DFT results

Ca1 Ga2 S2 Se2 in Cccm / r2SCAN meta-GGA / formation energy -1.2 eV per atom
Se1 Te1 W1 in Pmmn, free-standing 2D crystal, 1 layer / HSE06 hybrid DFT (remark: doubtful: it includes the strain energy of another functional's geometry) / formation energy -0.4 eV per atom
C$_{12}$H$_{21}$ClN$_{2}$O in P$\bar{1}$ / r²SCAN+rVV10 / formation energy -0.2 eV per atom
tetragonal SrWO$_{4}$ / PET-OMATPES (a learned potential that was trained on r²SCAN), at its own relaxed structure and not DFT's / formation energy -2.8 eV per atom; vs observed: formation enthalpy = -1639 kJ/mol (298 K, Barin's thermochemical tables)
CaTlAlS4 in Cmcm / GGA-PBEsol / formation energy -1.0 eV per atom
MnRh$_{3}$S$_{4}$ (manganese rhodium sulfide) in P$\bar{4}$3m / r2SCAN meta-GGA / formation energy -0.4 eV per atom
IrI2Br in C2/m / r²SCAN+rVV10 / formation energy -0.3 eV per atom
C1 Cl1 N1 in R3m / rVV10 / formation energy 0.2 eV per atom
Ag1 Ba2 F1 O2 in R$\bar{3}$m / r²SCAN+rVV10 / formation energy -2.5 eV per atom
Ba$_{3}$GaO$_{5}$ (barium gallium oxide) in I4/mcm / r2SCAN meta-GGA / formation energy -2.5 eV per atom
ordered In$_{0.2}$Ga$_{0.4}$Al$_{0.4}$N in R3m / GGA-PBEsol / formation energy -0.7 eV per atom
ZnFeVO$_{4}$ (zinc iron vanadium oxide) in C2/m / r²SCAN+U / formation energy -2.0 eV per atom
Ge3 S2 Se1 in P2$_{1}$/m / TPSS (remark: doubtful: it includes the strain energy of another functional's geometry) / formation energy -0.3 eV per atom
La2Pd2O5 in P42/m / WC (remark: doubtful: it includes the strain energy of another functional's geometry) / formation energy -2.2 eV per atom
Nb6WAl in Cmmm / HSE06 hybrid DFT / formation energy -0.1 eV per atom
Sc-Sn compound ScSn$_{5}$ in Cmmm / r2SCAN meta-GGA / formation energy -0.1 eV per atom